According to DFT-HSE06, SrFeF5 (C2/c, monoclinic) has a computed band gap of 5.0 eV. According to DFT-PBEsol, Nb4Mo3WB4 (Cm, monoclinic) has a computed band gap of 0.0 eV. At the HSEsol level, CsRbS2 (Imm2) shows a computed band gap of 2.7 eV. According to HSE06+D3, a 2D slab of Ca2In2S5 (bilayer, 0° twist, S atop S) has a computed band gap of 1.9 eV. At the DFT-HSE06 level, Ba2PuTaO6 (C2/m, monoclinic) shows a computed band gap of 2.6 eV. According to DFT-HSE06, rock-salt radium sulfide has a computed band gap of 3.3 eV. At the r²SCAN+rVV10 level, bismuth(III) telluride (Bi2Te3) (P-3m1, trigonal) shows a computed band gap of 0.9 eV. When Bi2Te3 (rhombohedral tetradymite, R-3m) is measured, the band gap is 0.15 eV (spectroscopy). At the DFT-HSE06 level, Cs2PdAuO4 (Amm2) shows a computed band gap of 1.2 eV. At the DFT-r2SCAN level, Sc6InAl3 (P2_1/m, monoclinic) shows a computed band gap of 0.0 eV. At the HISS+SOC level, MgCu2SiSe4 (Pmn2_1, orthorhombic) (uniaxially strained by -1.2% along [010]) shows a computed band gap of 2.6 eV. At the DFT-HSE06 level, C11H15ClN4O (P-1) shows a computed band gap of 4.0 eV. According to DFT-HSE06, Ba2SrSnO (Imma, orthorhombic) has a computed band gap of 0.0 eV. At the AM05 level, the (100) surface of Cu3Al5 (C2/m, monoclinic) (9.2 Å thick film) shows a computed band gap of 0.0 eV. At the optB88-vdW level, D022 niobium trialuminide (-2.4% (110) biaxial strain, out-of-plane dimension fixed) shows a computed band gap of 0.0 eV. As measured, unstrained NbAl3 (tI8 (Al3Ti type), I4/mmm) has a band gap of 0 eV (a metal, no gap). At the optB88-vdW level, SrMgZnGa2 (I-4m2, tetragonal) (at a pressure of 2 GPa) shows a computed band gap of 0.0 eV. According to RS-DDH, Al3GaGeAs2Se (Cm, monoclinic) has a computed band gap of 1.8 eV. According to r²SCAN+rVV10, Cd2TeS (P3m1) has a computed band gap of 0.5 eV. According to r²SCAN+rVV10, LiCrP2S7 (C2, monoclinic) has a computed band gap of 2.0 eV. At the DFT-r2SCAN level, double perovskite strontium magnesium molybdate (I4/m, tetragonal) shows a computed band gap of 2.6 eV. In the lab, it shows a band gap of 2.7 eV (powder, diffuse reflectance). At the DFT-HSE06 level, Sn3Pb3STe5 (Cm) shows a computed band gap of 0.4 eV. According to DFT-HSE06, CsHgI3 (C2/m, monoclinic) has a computed band gap of 2.8 eV. At the DFT-HSE06 level, Fe2CrBr8 (Cm, monoclinic) shows a computed band gap of 1.4 eV. According to DFT-HSE06, niobium oxydichloride (NbOCl2) (C2/m, monoclinic) has a computed band gap of 1.6 eV. According to HSE06+D3, YSe2S (Cmcm, orthorhombic) has a computed band gap of 0.0 eV.